Q: What does r²SCAN give for monoclinic CuMnS4 (P21/c)?
A: The d ln M/d ln V is 0.47 and the hydrostatic bulk modulus is 74.6 GPa.

Q: What does r²SCAN give for hexagonal SrPdAs (P63/mmc)?
A: The absorption cross section per unit volume of a small sphere in water from 400 to 700 nm is 28 μm²/μm³ and the absorption cross section per unit volume of a small sphere in water from 700 to 1350 nm is 8.4 μm²/μm³.

Experiment gives undoped HgSe (F-43m) a band gap of 0.0 eV (zero-gap material).
Q: What does HSE give for a Ge-on-Hg substitution in cinnabar-type HgSe (P3221) (1/12 substitution)?
A: The computed largest gap near E_F is 0.923 eV and the computed HOMO-LUMO gap is 0.923 eV.

Task: estimate the DD-RSH-CAM result for a Zr-on-La substitution in orthorhombic LaLuO3 (Pnma).
Answer: (1+/0) donor level above the valence band 5.71 eV, (1+/0) donor level below the conduction band 1.88 eV, (2-/3-) triple acceptor level above the valence band 6.61 eV and (2-/3-) triple acceptor level below the conduction band 0.98 eV

Q: What does r²SCAN give for tetragonal ZnZr8N4 (310) (I4/m)?
A: The surface formation energy is 1.75 J m⁻².

Q: What does r2SCAN+U+rVV10 give for triclinic KCo2PdCl8 (P-1)?
A: The average volume per atom is 23.9 Å^3/atom.

Q: What does r2SCAN+rVV10 give for tetragonal AgCu2AsTe4 (I-42m)?
A: The absorptive part of the interband relative permittivity at 0.5 eV is 44, the absorptive part of the interband relative permittivity at 0.75 eV is 27, the absorptive part of the interband relative permittivity at 1 eV is 12, the absorptive part of the interband relative permittivity at 1.25 eV is 8.1, the absorptive part of the interband relative permittivity at 1.5 eV is 6.2 and the absorptive part of the interband relative permittivity at 2 eV is 14.

Q: What does r²SCAN give for NiPt2Zn3 (P-3m1)?
A: The Ni 3d electron count per atom (filled states) is 9.0, the centre of gravity of the occupied Ni 3d states with respect to the Fermi energy is -1.72 eV, the Pt 5d electron count per atom (filled states) is 9.3, the centre of gravity of the occupied Pt 5d states with respect to the Fermi energy is -3.75 eV, the Zn 3d electron count per atom (filled states) is 10 and the centre of gravity of the occupied Zn 3d states with respect to the Fermi energy is -7.56 eV.

Task: estimate the r2SCAN+U result for Sr2Np2O7 (P21/m).
Answer: Np 6d electron count per atom (filled states) 1.6, barycentre of the filled part of the Np 6d band referenced to the valence band edge E_v -4.26 eV, Np 5f electron count per atom (filled states) 3.6, barycentre of the filled part of the Np 5f band referenced to the valence band edge E_v -1.93 eV, O 2p electron count per atom (filled states) 4.8 and barycentre of the filled part of the O 2p band referenced to the valence band edge E_v -3.38 eV

As measured, GaP (F-43m) has a C44 of 70.47 GPa (single crystal, 300 K).
Q: What does SCAN give for GaP?
A: The C33 is 145 GPa, the C44 is 68.3 GPa and the C66 is 68.3 GPa.

Task: estimate the r2SCAN+U result for orthorhombic DyCrO3 (Pnma) (300 K).
Answer: phononic part of the thermal conductivity for heat flow along the crystallographic a axis 9.9 W/m·K, lattice thermal conductivity along the b axis 9.1 W/m·K and lattice part of the thermal conductivity along c 9.3 W/m·K

Q: What does r²SCAN give for Zr4CoSi (I422)?
A: The formation energy per atom is -0.46 eV atom⁻¹.

Q: What does r2SCAN+rVV10 give for C4H4CuN3O3 (Pnma)?
A: The net magnetization is 0.00 μ_B/atom.

Experimentally, ZnS (phase not stated) has a formation enthalpy of -48.5 kcal/mol (298 K).
Task: estimate the r²SCAN result for tetragonal ZnS (P42/mnm).
Answer: formation energy per atom -0.93 eV atom⁻¹

Q: What does HSE give for orthorhombic TlCdBr3 (001) (Pnma) (Br termination above Tl, from the bulk band edges)?
A: The E_vac − E_CBM is 2.99 eV.

Q: What does r²SCAN give for rhombohedral LiNO3 (R-3c)?
A: The computed minimum vertical gap between the valence and conduction bands is 4.03 eV.

Q: What does r2SCAN+rVV10 give for rhombohedral GdLuSb2 (R-3m)?
A: The formation energy per atom is -1.28 eV atom⁻¹.

Task: estimate the r²SCAN result for alpha-NaTiO(PO4).
Answer: hole effective mass at 15° from the c axis 3.1 m₀, hole mass 15° off the bc-plane normal 5.4 m₀ and b-axis hole mass m_h,b 7.8 m₀

Q: What does r²SCAN give for tetragonal CaMg4 (I4/m)?
A: The formation energy per atom is -0.01 eV atom⁻¹.

Q: What does r²SCAN give for WSi2O7 (Pmma)?
A: The formation energy per atom is -2.69 eV atom⁻¹.

Q: What does r2SCAN+rVV10 give for monoclinic LiPdPaTe3 (P21/m)?
A: The electron effective mass m_e* at 4° to [101] is 5.1 m₀, the effective electron mass in the b direction is 15 m₀ and the electron effective mass m_e* at 7° to [10−1] is 31 m₀.

Measurements on MgO2 (Pa-3) find an optical gap of 4.41 eV (nanostructure, UV-Vis absorption).
Task: estimate the M11 result for cubic MgO2.
Answer: computed minimum direct band gap 12.35 eV

Task: estimate the r2SCAN+rVV10 result for the (110) surface of Ba5BeB2N6 (P4/mmm).
Answer: surface formation energy 1.02 J m⁻²

Q: What does r²SCAN give for orthorhombic ZrNbGe (Pnma)?
A: The R at λ = 450 nm is 47 %, the R at λ = 550 nm is 51 %, the R at λ = 633 nm is 52 % and the R at λ = 650 nm is 53 %.